DFT results

compound & symmetry & system & functional & remark & result & lab value \\
\hline
amorphous 79.5SiO$_{2}$–20.5Ta$_{2}$O$_{5}$ (mol%) & - & - & r2SCAN meta-GGA & a learned potential made the glass & formation energy per atom -2.917 eV atom⁻¹ & - \\
AlGeP & P3m1, trigonal & - & HSE06 with spin–orbit coupling & - & σ/τ at zero doping and T = 600 K 6.9e-05 ×10¹⁸ per Ω m s; σ/τ at zero doping and T = 900 K 0.0061 ×10¹⁸ per Ω m s & - \\
double perovskite NaNd$_{2}$IrO$_{6}$ & - & evaluated at temperature T = 300 K & r2SCAN meta-GGA & - & frequency ω at which the normalized cumulative κ$_{L}$ of 100 nm grains reaches 50% 59 cm-1; frequency ω at which the normalized cumulative κ$_{L}$ of 100 nm grains reaches 90% 233 cm-1 & - \\
Mg$_{2}$CoGa & P6$_{3}$/mmc, hexagonal & - & r2SCAN meta-GGA & - & modulus of the cobalt nuclear quadrupole coupling e²Qq/h 39.6 MHz; highest-frequency Co NQR line 8.23 MHz; EFG V$_{zz}$ (Ga) 12.3 ×10²¹ V/m²; asymmetry parameter of the electric field gradient at Ga 0.11; modulus of the gallium nuclear quadrupole coupling e²Qq/h 51.0 MHz; highest-frequency Ga NQR line 25.6 MHz & - \\
C$_{9}$H$_{9}$Br$_{2}$CuN$_{2}$ & C2/m, monoclinic & - & r²SCAN with spin–orbit coupling & The undoped crystal's own electrons and holes change the coefficient by 10 μV/K or more up to 10¹⁹ per cm³ at 300 K, up to 10²¹ at 600 K and up to 10²¹ at 900 K, and the second set's often at heavier doping and lower temperature too. Those values, of which some even have their sign reversed, hang on the gap, and on giving electrons and holes the same relaxation time. r2SCAN usually makes a gap too narrow. HSE06 gives these bands a gap of 1.19 eV; The holes are so heavy that they may hop rather than move in bands, which the calculation assumes & intrinsic carrier concentration n$_{i}$ at room temperature 2e+18 per cm³; intrinsic carrier concentration n$_{i}$ at T = 600 K 8.3e+19 per cm³; intrinsic carrier concentration n$_{i}$ at T = 900 K 3.1e+20 per cm³ & - \\
K$_{3}$Na$_{3}$VBr$_{8}$ & R$\bar{3}$m, rhombohedral & - & r²SCAN+U+rVV10 & - & energy above the ground-state hull 27 meV per atom; theoretical density 3.14 g cm⁻³ & - \\
BaIn$_{2}$F$_{8}$ & C2/m, monoclinic & holes & HSE06 with spin–orbit coupling & The holes are so heavy that they may hop rather than move in bands, which the calculation assumes & thermopower at room temperature for a doping level of 1e+18 cm⁻³ 756 μV K⁻¹; thermopower at room temperature for a doping level of 1e+19 cm⁻³ 558 μV K⁻¹; thermopower at room temperature for a doping level of 1e+20 cm⁻³ 360 μV K⁻¹; thermopower at room temperature for a doping level of 1e+21 cm⁻³ 162 μV K⁻¹ & - \\
Pt$_{3}$Si(110) covered by La$_{2}$BiO$_{2}$(103) & - & - & r²SCAN+rVV10 & - & work of separation (WoS) 1.96 J/m²; shortest distance across the interface 1.71 Å; work function difference (La$_{2}$BiO$_{2}$ minus Pt$_{3}$Si) -1.98 eV & - \\
Ga$_{2}$BPAs$_{2}$ & Imm2, orthorhombic & (001) biaxial strain, ε = +1% & vdW-DF-cx & - & computed lowest direct band-gap energy E$_{dir}$ 0.625 eV & - \\
Sc3Se & Pnma & - & r2SCAN meta-GGA & - & N_3d(E$_{F}$) of Sc in states/(eV·Sc atom) 0.32; N_4p(E$_{F}$) of Se in states/(eV·Se atom) 0.013 & - \\
MoW$_{5}$Ru$_{2}$C$_{2}$N$_{2}$ & C2, monoclinic & - & DFT (PBEsol) & - & compression modulus 331 GPa & - \\
AlC$_{4}$N$_{2}$H$_{4}$Br$_{3}$ & C2/c, monoclinic & - & r²SCAN+rVV10 & - & compression modulus 16 GPa & - \\
Ga$_{6}$PAs$_{5}$ & C222, orthorhombic & - & r²SCAN+D3(BJ)-ATM & - & cell volume per atom 22.1 Å^3/atom & - \\
LuTc$_{2}$SiC & Immm, orthorhombic & - & r2SCAN meta-GGA & - & formation energy per atom -0.45 eV atom⁻¹ & - \\
Ni$_{7}$RhPt$_{2}$ & P$\bar{1}$, triclinic & - & r2SCAN meta-GGA & - & Rh spin moment magnitude (with SOC) 0.56 μB; Pt spin moment magnitude (with SOC) 0.27 μB; net spin magnetisation including spin-orbit coupling 6.64 μB per formula unit & - \\
hexagonal TbInO$_{3}$ & P6$_{3}$cm, hexagonal & evaluated at temperature T = 600 K & r2SCAN meta-GGA & - & median mean free path of heat-carrying phonons 63 nm; median group velocity of heat-carrying phonons 2.8 km s⁻¹; median lifetime of the phonons responsible for heat conduction 15 ps & - \\
Ba$_{3}$Y$_{4}$O$_{9}$ & R$\bar{3}$, rhombohedral & - & r²SCAN+rVV10 & - & computed band gap E$_{g}$ 4.12 eV & Ba3Y4O9 (R3): band gap = 5.59 eV (powder, diffuse reflectance) \\
Li$_{3}$NpTi$_{2}$Se$_{6}$ & C2/m, monoclinic & - & r2SCAN meta-GGA & - & Np spin moment magnitude (with SOC) 3.37 μB; Ti spin moment magnitude (with SOC) 0.96 μB; net spin magnetisation including spin-orbit coupling 5.88 μB per formula unit & - \\
Cu$_{2}$CdGeTe$_{4}$ & I$\bar{4}$2m, tetragonal & under uniaxial strain of +0.8% in the [001] direction & r2SCAN meta-GGA & - & cell volume per atom 28.7 Å^3/atom & - \\
BiWSbO$_{6}$ & C2, monoclinic & - & the Bethe-Salpeter equation (on r²SCAN's bands) & - & BSE-calculated electron–hole binding energy of the lowest-lying spin-singlet exciton 0.440 eV; E(first non-dark singlet) − E(S$_{1}$) 133 meV & - \\
Li$_{3}$Al(BO$_{3}$)$_{2}$ & P$\bar{1}$, triclinic & - & r2SCAN meta-GGA & - & RMS atomic displacement (B, a axis, 298 K) 0.073 Å; rms vibrational amplitude of B in the b direction at 298 K 0.087 Å; r.m.s. amplitude of thermal vibration of B along the c-axis at T = 298 K 0.083 Å; RMS atomic displacement (O, a axis, 298 K) 0.082 Å; rms vibrational amplitude of O in the b direction at 298 K 0.104 Å; r.m.s. amplitude of thermal vibration of O along the c-axis at T = 298 K 0.100 Å & - \\
HfZrSi & Ima2 & - & r2SCAN meta-GGA & - & cell volume per atom 19.0 Å^3/atom & - \\
zeta-Mn2N & Pbcn & double counting: following, kelvin: 600 & r²SCAN+DMFT at 600 K, paramagnetic & - & energy gap from paramagnetic DMFT 0.0 eV; largest DMFT instantaneous local moment m$_{inst}$ along the spin quantisation axis 3.51 μB & - \\
C10H2Cl2O2S2 & C2/c & - & r²SCAN+D3(BJ) & - & reciprocal of the direction-averaged inverse hole effective mass 1.709 m0 & - \\